Formula	Space group	Case	Theory	Remark	Mean atomic volume [Å³/atom]	experiment
Th₂NiSnN₂As₂	P-4m2, no. 115	-	MACE-MPA-0 (machine-learned potential)	-	19.3	-
LaCo2Al9	I41/amd	-	r²SCAN	-	15.9	-
L10 FePt	P4/mmm	-	r²SCAN	-	13.9	volume 13.70 Å³/atom (diffraction)
iron disilicide	Cmce, no. 64	-	GGA-PBEsol	-	12.2	volume 12.54 Å³/atom (diffraction)
ScBiO₃	Cc, no. 9	-	GGA-PBEsol	-	13.5	ScBiO3 (C2): volume 13.73 Å³/atom (diffraction)
FeCu₂	Fmmm, no. 69	biaxial ε∥ = +1.5%, (001) plane	MACE-MPA-0 (machine-learned potential)	not the ground state	12.1	-
C7H12Cl2O	P-1	-	r2SCAN+rVV10	-	9.7	volume 10.62 Å³/atom (180 K, diffraction)
TiMnCo₄Sn₂	P4/mmm, no. 123	SL with (m, n) = (1, 1)	PET-OMat-S (machine-learned potential)	-	13.8	-
BaRu3Cu2	P6/mmm	-	GGA-PBEsol	-	16.7	-
Ir₃Te₂	R32, no. 155	-	PET-OMat-S (machine-learned potential)	-	20.4	-
Sc₄Zr	Cmmm, no. 65	-	r²SCAN	-	24.4	-
Na₂PbPuSe₄	P2/m, no. 10	-	r2SCAN+rVV10	-	26.6	-
CsNaAgF6	C2	-	r²SCAN	-	20.2	-
ScNiIr₅SnB	Imm2, no. 44	-	r²SCAN	-	14.1	-
Sr2FeWO6	P21/c	-	r2SCAN+U	-	12.7	volume 12.57 Å³/atom (diffraction)
GdYO₂F₂	C2/m, no. 12	-	r²SCAN	-	13.5	-